{"compound": "YAlO3", "space_group": "Imma", "system": "-1% biaxial strain in the (001) plane", "method": "HSE06@PBE", "calculated band gap [eV]": 6.24}
{"compound": "LiGeBr3", "space_group": "P63", "method": "r2SCAN+rVV10", "calculated least direct gap [eV]": 2.98}
{"compound": "Y2SnTe", "space_group": "P4/mmm", "system": "(110) surface", "method": "r2SCAN+rVV10", "surface energy [J/m²]": 0.73}
{"compound": "CaGaSi", "space_group": "P-6m2", "method": "anisotropic Eliashberg theory in r2SCAN", "superconducting temperature by anisotropic Eliashberg theory in r2SCAN [K]": 8.7}
{"compound": "NaCl-type LiI", "method": "PBEsol", "hole mass (harmonic mean over directions) [m_e]": 0.763, "shear modulus (Hill average) [GPa]": 15.00, "Young's modulus (Hill average) [GPa]": 36.86, "elastic constant C11 [GPa]": 42.59, "elastic constant C12 [GPa]": 12.61, "elastic constant C44 [GPa]": 15.01, "experimental value": "shear modulus = 10.89 GPa (rock salt, single crystal, 295 K, Hill average of single-crystal constants, ultrasonic pulse), Young's modulus = 27.45 GPa (NaCl structure, polycrystal, 298 K, Voigt-Reuss-Hill average of single-crystal constants, from single-crystal elastic constants), C11 = 28.5 GPa (NaCl type, 298 K, adiabatic), C12 = 14 GPa (single crystal, 298 K), C44 = 13.5 GPa (rock salt, single crystal)"}
{"compound": "fcc La", "space_group": "Fm-3m", "system": "(001) biaxial strain, ε∥ = +2%, ε⊥ = 0", "method": "r2SCAN", "resistivity times mean free path, ρλ (in the basal plane) [10⁻¹⁶ Ω m²]": 8.394, "resistivity times mean free path, ρλ (along c) [10⁻¹⁶ Ω m²]": 8.403, "mean in-plane stress, positive in tension [GPa]": 0.860}
{"compound": "Li8TlPb", "space_group": "R-3m", "system": "without spin polarization", "method": "r2SCAN", "density [g/cm³]": 4.18, "cohesive energy [eV/atom]": 2.04, "states at Fermi level [per eV per atom]": 0.24}
{"compound": "CdPb3F8", "space_group": "Pm-3m", "method": "PET-OMAD-S (machine-learned potential)", "transverse speed of sound in a polycrystal [km/s]": 1.703, "elastic Debye temperature [K]": 227.0}
{"compound": "2H-WS2", "space_group": "P63/mmc", "system": "sheet, 1 layer", "method": "rev-vdW-DF2", "cleavage energy [J/m²]": 0.37}
{"compound": "zincblende AlP", "space_group": "F-43m", "method": "PBEsol+D3(BJ)", "volume [Å³ per atom]": 20.1}
{"compound": "Y2NiRu", "space_group": "Pm-3m", "method": "r2SCAN", "energy of formation [eV per atom]": -0.35}
{"compound": "2H-SiC", "space_group": "P63mc", "system": "(0001) in-plane biaxial strain of +0.8%", "method": "GFN1-xTB (tight binding)", "volume [Å³ per atom]": 11.5, "experimental value": "unstrained SiC (P63mc): volume = 10.34 Å³/atom (diffraction)"}
{"compound": "finnemanite (Pb5As3O9Cl)", "method": "r2SCAN+rVV10", "net moment [μB per atom]": 0.00}
{"compound": "K2PbO2", "space_group": "P-1", "method": "AMSET (r2SCAN's bands fitted to HSE06's, with spin-orbit coupling)", "mobility of holes at 300 K by AMSET [cm²/(V s)]": 2, "peak power factor with holes at 300 K by AMSET [μW/(cm K²)]": 4.7, "Seebeck coefficient with 10¹⁹ holes per cm³ at 300 K by AMSET [μV/K]": 426, "conductivity with 10¹⁹ holes per cm³ at 300 K by AMSET [S/cm]": 3, "peak figure of merit with holes at 300 K for an assumed lattice": 0.13, "mobility of holes at 300 K by AMSET along the second-best axis [cm²/(V s)]": 1}
{"compound": "LaNiC2", "space_group": "Amm2", "method": "r2SCAN", "shear modulus [GPa]": 83, "Young's modulus [GPa]": 207}
{"compound": "Zr2Cu", "space_group": "Fddd", "method": "r2SCAN", "volume [Å³ per atom]": 19.1, "experimental value": "Zr2Cu (I4/mmm): volume = 19.33 Å³/atom (diffraction)"}
{"compound": "chalcopyrite TlCuSe2", "method": "r2SCAN+rVV10", "energy of formation [eV per atom]": -0.28, "experimental value": "formation enthalpy = -97.2 kJ/mol (298 K, EMF)"}
{"compound": "Sc3HgC", "space_group": "Pm-3m", "method": "r2SCAN", "density [g/cm³]": 6.25, "cohesive energy [eV/atom]": 4.70, "states at Fermi level [per eV per atom]": 0.79}
{"compound": "B2 LaMg", "space_group": "Pm-3m", "method": "r2SCAN", "density [g/cm³]": 4.30, "energy above competing phases [meV/atom]": -8, "cohesive energy [eV/atom]": 2.95}
{"compound": "hexagonal close-packed Li", "system": "ε_[0001] = +3%, uniaxial", "method": "PBEsol", "resistivity times mean free path, ρλ (in the basal plane) [10⁻¹⁶ Ω m²]": 9.334, "resistivity times mean free path, ρλ (along c) [10⁻¹⁶ Ω m²]": 10.79}
{"compound": "CsCl", "space_group": "F-43m", "method": "PBE", "energy of formation [eV per atom]": -1.93, "experimental value": "CsCl (Pm-3m): formation enthalpy = -443.04 kJ/mol (298 K)"}
{"compound": "FrAcSeBr2", "space_group": "Pnma", "method": "r2SCAN+rVV10", "density [g/cm³]": 6.08, "energy above competing phases [meV/atom]": 76}
{"compound": "LuYSi2O7", "space_group": "C2/c", "method": "SevenNet-l3i5 (machine-learned potential)", "bulk modulus [GPa]": 146}
{"compound": "FeO", "space_group": "P21/m", "system": "start: HSE06", "method": "G0W0 from HSE06", "band gap by G0W0 from HSE06 [eV]": 1.61, "least direct gap within one spin by G0W0 from HSE06 [eV]": 1.79, "splitting of the conduction edge between the spins by G0W0 from HSE06 [eV]": 0.00, "splitting of the valence edge between the spins by G0W0 from HSE06 [eV]": 0.00}